In the lab, BaF2 (Fm-3m) shows a volume of 19.86 Å³/atom (diffraction).
Task: estimate the r²SCAN+rVV10 result for barium difluoride (BaF₂) (Cmc2₁, orthorhombic).
Answer: volume per atom 16.8 Å^3/atom

Task: estimate the DFT-r2SCAN result for RbBiO₃ (Pm3̄m, cubic).
Answer: volume per atom 15.3 Å^3/atom

Task: estimate the r²SCAN+rVV10 result for Li₂Rh₃AgBi₃ (P6₃/mcm, hexagonal).
Answer: volume per atom 17.9 Å^3/atom

Q: What does r²SCAN+rVV10 give for half-Heusler TiRhSn?
A: The volume per atom is 19.1 Å^3/atom.

Q: What does DFT-r2SCAN give for HfB₂O₅ (Pnnm, orthorhombic)?
A: The volume per atom is 12.1 Å^3/atom.

Q: What does DFT-r2SCAN give for EuB2O3F2 (P321)?
A: The volume per atom is 9.7 Å^3/atom.

Task: estimate the DFT-PBEsol result for Ti3Pd3GeSi2 (P-62m).
Answer: volume per atom 14.8 Å^3/atom

Task: estimate the DFT-PBE result for ErPd₂Si (Pnma, orthorhombic).
Answer: volume per atom 17.5 Å^3/atom

Q: What does DFT-PBEsol give for half-Heusler HfPtGe (F-43m) (+2.4% uniaxial strain along [001])?
A: The volume per atom is 19.2 Å^3/atom.

Task: estimate the DFT-PBE result for Mn₃Ga₂Al (Cmmm, orthorhombic).
Answer: volume per atom 13.3 Å^3/atom

Task: estimate the DFT-r2SCAN result for ordered Ag₂I₀.₅Br₂Cl₀.₅ (Cm, monoclinic).
Answer: volume per atom 26.8 Å^3/atom

When unstrained TiCu (P4/nmm) is measured, the volume is 14.22 Å³/atom (diffraction).
Task: estimate the EAM (force field) result for gamma-TiCu (under biaxial strain of -1.2% in the (110) plane).
Answer: volume per atom 14.6 Å^3/atom

Q: What does DFT (LDA) give for ordered LiZnAs₀.₅P₀.₅ (P4̄m2, tetragonal) (SL with (m, n) = (2, 2))?
A: The volume per atom is 15.5 Å^3/atom.

Task: estimate the DFT-r2SCAN result for Nb₂MoGe₂ (P4/mbm, tetragonal) (treated as non-magnetic).
Answer: volume per atom 16.2 Å^3/atom

Experiment gives RbCl (Fm-3m) a volume of 35.60 Å³/atom (diffraction).
Task: estimate the DFT (LDA) result for rocksalt rubidium chloride (Fm3̄m, cubic).
Answer: volume per atom 32.4 Å^3/atom

Q: What does HSE06+D3 give for KSbI4 (C2/m)?
A: The volume per atom is 40.2 Å^3/atom.

Experimentally, LiInSn (F-43m) has a volume of 24.80 Å³/atom (diffraction).
Task: estimate the DFT-r2SCAN result for half-Heusler LiInSn (F-43m).
Answer: volume per atom 25.3 Å^3/atom

Q: What does DFT-r2SCAN give for LaRuSi₃ (I4mm, tetragonal)?
A: The volume per atom is 18.1 Å^3/atom.

Task: estimate the DFT-r2SCAN result for Cr₂VS₃ (P6₃/mcm, hexagonal).
Answer: volume per atom 16.0 Å^3/atom

Task: estimate the DFT-r2SCAN result for NaBa3N (Pm-3m).
Answer: volume per atom 38.3 Å^3/atom

Q: What does DFT-r2SCAN give for MnTiN2 (I41/amd)?
A: The volume per atom is 9.6 Å^3/atom.

Task: estimate the r²SCAN+rVV10 result for hypochlorous acid (HClO) (Cmc2₁, orthorhombic).
Answer: volume per atom 14.6 Å^3/atom

Q: What does r²SCAN+D4 give for SbBr₄Cl (C2/m, monoclinic)?
A: The volume per atom is 37.1 Å^3/atom.

When HoCrO4 (I41/a) is measured, the volume is 11.74 Å³/atom (diffraction).
Task: estimate the DFT-r2SCAN result for scheelite-type holmium chromate(V).
Answer: volume per atom 11.5 Å^3/atom

Task: estimate the PBEsol+SOC result for half-Heusler ScNiSb.
Answer: volume per atom 18.3 Å^3/atom

Experiment gives CdF2 (Fm-3m) a volume of 13.03 Å³/atom (diffraction).
Task: estimate the PET-OMAD-S+D3(BJ) (machine-learned potential) result for fluorite cadmium difluoride (Fm3̄m, cubic).
Answer: volume per atom 12.8 Å^3/atom

Q: What does DFT-r2SCAN give for Hg2Nb2O7 (Ima2)?
A: The volume per atom is 13.2 Å^3/atom.

Q: What does DFT-r2SCAN give for Cu₂FeO₄ (Fd3̄m, cubic)?
A: The volume per atom is 10.0 Å^3/atom.

Task: estimate the DFT-r2SCAN result for Pt₈Si (I4/mmm, tetragonal).
Answer: volume per atom 14.9 Å^3/atom

Q: What does DFT-PBEsol give for SrAl2Ga2 (P-3m1)?
A: The volume per atom is 23.5 Å^3/atom.

Task: estimate the r²SCAN+D4 result for sulfur(IV) chloride (SCl₄) (P2₁/m, monoclinic).
Answer: volume per atom 26.9 Å^3/atom

Task: estimate the MACE-MPA-0 (machine-learned potential) result for TaW₂ (I4/mmm, tetragonal).
Answer: volume per atom 16.7 Å^3/atom